r2SCAN gives tetragonal ZrOS (#129) a crystal density of 5.60 g/cm3, a formation energy with respect to competing phases of 29 meV per atom and a cohesion energy of 6.58 eV per atom. In the lab, ZrOS (phase not stated) shows a density of 4.87 g/cm³.

PBEsol, at 300 K with vibrations predicts that SnBaS₂ (#14) has an atomic volume at 300 K with phonon contributions (PBEsol) of 29.64 Å^3/atom. In experiments on it, the volume is 28.57 Å³/atom (diffraction).

r2SCAN+rVV10 gives Y₂Ge₂Te (#166) a magnetic moment of 0.00 μB per atom.

r2SCAN gives Rb2LiLaBr6 (Fm-3m) an optical dielectric constant calculated with r2SCAN of 3.02.